Simulation summary

According to HSEsol, orthorhombic Li4SnTe4 [Cmcm] has a magnetic moment of 0.00 Bohr magnetons per atom.
According to r²SCAN, trigonal SrCaNi2As2 [P-3m1] has a magnetic moment of 0.07 Bohr magnetons per atom.
According to r²SCAN, TiNbS3 [R-3] has a magnetic moment of 0.00 Bohr magnetons per atom.
At the r²SCAN level, Ba3MnN4 [Pbca] shows a magnetic moment of 0.12 Bohr magnetons per atom.
At the r²SCAN level, orthorhombic CaIrSn2 [Cmcm] shows a magnetic moment of 0.00 Bohr magnetons per atom.
According to r²SCAN, V3SiS6 [P63/mcm] has a magnetic moment of 0.00 Bohr magnetons per atom.
At the r²SCAN level, chalcopyrite LiInTe2 [I-42d] shows a magnetic moment of 0.00 Bohr magnetons per atom.
At the HSE06+D3 level, Tl2SnCl4F2 [I4/mmm] shows a magnetic moment of 0.00 Bohr magnetons per atom.
According to r²SCAN, double perovskite Ba2ZnReO6 has a magnetic moment of 0.10 Bohr magnetons per atom. Experimentally, it has a saturation moment per atom of 0.024 μB (powder, 2 K, SQUID magnetometry).
At the r²SCAN+rVV10 level, Eu3PbN [Pm-3m] shows a magnetic moment of 4.02 Bohr magnetons per atom.
According to r²SCAN, tetragonal Ti8Co2PdSb4 [I-42m] has a magnetic moment of 0.00 Bohr magnetons per atom.
According to PBEsol, cubic FeN [F-43m] (in the ZnN lattice) has a magnetic moment of 0.00 Bohr magnetons per atom.
According to r²SCAN, triclinic B2P2O7F2 [P-1] has a magnetic moment of 0.00 Bohr magnetons per atom.
At the EV93 level, tetragonal Cr2RhCu [P4/mmm] shows a magnetic moment of 0.00 Bohr magnetons per atom.
At the r²SCAN+rVV10 level, monoclinic Fe2NbTe3 [P21/m] shows a magnetic moment of 0.79 Bohr magnetons per atom.
At the r²SCAN level, orthorhombic TaCoNi14 [Amm2] shows a magnetic moment of 0.59 Bohr magnetons per atom.
At the vdW-DF-cx level, Mn2O3 [Pbca] (remark: in its own antiferromagnetic order) shows a magnetic moment of 0.00 Bohr magnetons per atom.
According to r²SCAN+rVV10, monoclinic CuMg2InSe4 [Cm] has a magnetic moment of 0.00 Bohr magnetons per atom.
At the r²SCAN level, rhombohedral Zr2Mn3Ga [R-3m] shows a magnetic moment of 0.00 Bohr magnetons per atom.
According to r²SCAN, orthorhombic Fe5Ga [Cmmm] (biaxially strained by +0.8% in the (001) plane) has a magnetic moment of 2.19 Bohr magnetons per atom.
At the r²SCAN level, CrCo2PdN [P4/mmm] (+2.4% uniaxial strain along [001], other dimensions held) (remark: doubtful: two programs disagree under PBEsol) shows a magnetic moment of 1.33 Bohr magnetons per atom.
At the r²SCAN+U+rVV10 level, CsSrTiI6 [P1] shows a magnetic moment of 0.11 Bohr magnetons per atom.
According to r²SCAN+rVV10, tetragonal La2Y2CBi2 [I4/mmm] has a magnetic moment of 0.16 Bohr magnetons per atom.
At the r²SCAN+U level, rhombohedral Zn2CoF6 [R3] shows a magnetic moment of 0.00 Bohr magnetons per atom.
At the r²SCAN level, monoclinic V5Al8 [Cm] shows a magnetic moment of 0.05 Bohr magnetons per atom.
According to r²SCAN+rVV10, triclinic BiGeRuO7 [P1] (remark: the magnetic order is undecided) has a magnetic moment of 0.05 Bohr magnetons per atom.
According to r²SCAN, monoclinic NiPd2Cu2 [C2/m] has a magnetic moment of 0.20 Bohr magnetons per atom.
At the r²SCAN+rVV10 level, Cr3MoSe8 [Pm] shows a magnetic moment of 0.00 Bohr magnetons per atom.
According to r²SCANh, tetragonal AgAlSnS4 [I-4] has a magnetic moment of 0.00 Bohr magnetons per atom.
According to HSE06, monoclinic LaV2O6 [C2/m] (biaxially strained by +3% in the (010) plane) has a magnetic moment of 0.11 Bohr magnetons per atom.
According to r²SCAN, rhombohedral Lu2O3 [R-3c] has a magnetic moment of 0.00 Bohr magnetons per atom.
At the r²SCAN+rVV10 level, NaMnScTe3 [Cmcm] shows a magnetic moment of 0.00 Bohr magnetons per atom.